{"compound": "La2PtAu2", "space_group": "C2/m", "method": "r²SCAN", "bare intraband plasma frequency ħω_p [eV]": 3.12, "lowest bare plasma energy over all polarisations [eV]": 2.62, "lowest plasmon excitation energy [eV]": 11.73, "plasmonic quality factor −ε1/ε2 at 633 nm": 0.18, "solar absorptivity of the opaque material [%]": 45, "light transmittance τv of a 10 nm layer [%]": 40}
{"compound": "CsMgN3O6", "space_group": "R3, No. 146", "method": "PBEsol", "lowest q = 0 optical phonon frequency ν_opt (minus sign if imaginary) [1/cm]": 80.84, "orientationally averaged electronic relative permittivity εr,∞": 2.934, "n∞ (orientational average)": 1.713, "optical birefringence (extraordinary minus ordinary)": -0.033}
{"compound": "K2OsBr6", "space_group": "C2/m, No. 12", "method": "r²SCAN+rVV10", "electron effective mass at 2° from the normal to the bc plane [m_0]": 3.7, "effective mass mn* for electrons 2° away from the c axis [m_0]": 7.0, "electron effective mass me* along the b direction [m_0]": 9.1}
{"compound": "tetrarooseveltite (BiAsO4)", "method": "r²SCAN", "u_rms of Bi along c at 298 K [Å]": 0.095, "root-mean-square displacement of bismuth perpendicular to the c axis at 298 K [Å]": 0.090, "u_rms of As along c at 298 K [Å]": 0.074, "root-mean-square displacement of arsenic perpendicular to the c axis at 298 K [Å]": 0.064, "u_rms of O along c at 298 K [Å]": 0.092, "root-mean-square displacement of oxygen perpendicular to the c axis at 298 K [Å]": 0.091}
{"compound": "TlBi2Cl7", "space_group": "P-1", "method": "r²SCAN+rVV10", "DOS effective mass md* of the conduction band [m_0]": 2.3, "Nc at room temperature [cm⁻³]": 8.5e+19, "gap to the next-higher conduction band [eV]": 0.31, "mh [m_0]": 1.9, "DOS effective mass m*_DOS (holes) [m_0]": 2.8, "VB effective density of states at room temperature [cm⁻³]": 1.2e+20}
{"compound": "Zr6RhN", "space_group": "P-1, No. 2", "method": "r²SCAN", "average Zr Bader charge [e]": 0.73, "average Rh Bader charge [e]": -2.44, "average N Bader charge [e]": -1.94}
{"compound": "Ni2ZrSb", "space_group": "P63/mmc", "system": "(10-10) surface, ending in 2 Sb over Ni2Zr", "method": "r²SCAN", "work function [eV]": 4.77}
{"compound": "BaSr2FeO5", "space_group": "Immm, No. 71", "method": "r²SCAN+U", "μ0M [T]": 0.35, "electron spin polarisation at εF [%]": 100}
{"compound": "MgNb4Ir5", "space_group": "P4/mmm, No. 123", "method": "r²SCAN", "Nb 4d PDOS at EF (states/eV/Nb atom)": 1.05, "Ir 5d PDOS at EF (states/eV/Ir atom)": 0.45}
{"compound": "MnB4", "space_group": "Pnnm, No. 58", "method": "r²SCAN", "density of electronic states g(E) within roughly 0.2 eV on either side of the Fermi level [states/eV per atom]": 0.117, "spin polarization P close to the Fermi level [%]": -2.05, "maximum local spin moment [Bohr magnetons]": 0.739}
{"compound": "Ba2SrZn3F12", "space_group": "R-3m, No. 166", "method": "r²SCAN", "B/G ratio": 3.24, "longitudinal sound velocity vL [km s⁻¹]": 4.44, "transverse acoustic velocity [km s⁻¹]": 2.08, "average elastic wave velocity vm [km s⁻¹]": 2.34, "Debye characteristic temperature [K]": 285, "minimum lattice contribution to the thermal conductivity [W m⁻¹ K⁻¹]": 0.80}
{"compound": "GdAg3Te3", "space_group": "R-3, No. 148", "method": "r²SCAN+rVV10", "calculated band gap Eg [eV]": 1.33}
{"compound": "ZnBeTe2", "space_group": "R3m, No. 160", "method": "r²SCAN", "remark": "signs depend on the cell's orientation", "frequency-doubling coefficient d33 [pm/V]": 29.9, "frequency-doubling coefficient d22 [pm/V]": -19.3, "frequency-doubling coefficient d31 [pm/V]": -12.8}
{"compound": "Lu2TiO5", "space_group": "Pnma, No. 62", "method": "r²SCAN", "average on-site force constant of Lu [N/m]": 218, "average on-site force constant of Ti [N/m]": 504, "average on-site force constant of O [N/m]": 210}
{"compound": "Mg2Ti3O8", "space_group": "P63mc, No. 186", "system": "free holes", "method": "r²SCAN+SOC", "remark": "The holes are so heavy that they may hop rather than move in bands, which the calculation assumes", "thermoelectric power (TEP) at 900 K with doping of 1e+18 per cubic centimetre [μV/K]": 900, "thermoelectric power (TEP) at 900 K with doping of 1e+19 per cubic centimetre [μV/K]": 702, "thermoelectric power (TEP) at 900 K with doping of 1e+20 per cubic centimetre [μV/K]": 503, "thermoelectric power (TEP) at 900 K with doping of 1e+21 per cubic centimetre [μV/K]": 304}
{"compound": "LaPdGa6", "space_group": "P4/mmm", "method": "r²SCAN", "K0 [GPa]": 87}
{"compound": "delta-TaN", "space_group": "Fm-3m, No. 225", "method": "vdW-DF-cx", "formation energy [eV per atom]": -1.07, "experiment": "TaN (phase not stated): formation enthalpy = -58.2 kcal/mol, or -1.26 eV/atom (298 K)"}
{"compound": "Ba2SrO3", "space_group": "Immm, No. 71", "system": "at 300 K", "method": "r²SCAN", "phonon frequency at 50% of cumulative κ_lat (grain size 100 nm) [1/cm]": 73, "phonon frequency at 90% of cumulative κ_lat (grain size 100 nm) [1/cm]": 312}
{"compound": "LaYHgZn", "space_group": "F-43m", "method": "r²SCAN", "remark": "without LO-TO splitting", "highest-frequency Γ mode without LO–TO splitting [1/cm]": 125}
{"compound": "BaThIr4Ge4", "space_group": "P4/mmm, No. 123", "method": "r²SCAN", "ρ [g/cm3]": 12.13, "E_coh [eV per atom]": 5.92, "DOS at the Fermi level [per eV per atom]": 0.475}
{"compound": "Mg4Ag2Ga3", "space_group": "C2/m, No. 12", "method": "r²SCAN", "imaginary dielectric function ε2 (interband only) at 3 eV": 8.3, "imaginary dielectric function ε2 (interband only) at 5 eV": 2.1}
{"compound": "Y2InSn", "space_group": "P21/m, No. 11", "method": "r²SCAN", "(ρλ)_max (worst transport axis) [×10⁻¹⁶ Ω m²]": 48.9}
{"compound": "alpha-P3N5", "space_group": "C2/c, No. 15", "method": "r²SCAN", "ρ [g/cm3]": 2.74, "decomposition energy (negative if stable) [meV/atom]": -158, "E_coh [eV per atom]": 4.68, "experiment": "P3N5 (phase not stated): density = 2.77 g/cm³ (crystal or theoretical maximum density)"}
{"compound": "fluorite-type PtAl2", "system": "-1.2% uniaxial strain along [111]", "method": "rVV10+SOC", "atomic volume [Å^3/atom]": 17.7, "experiment": "unstrained PtAl2 (Fm-3m): volume = 17.20 Å³/atom (diffraction)"}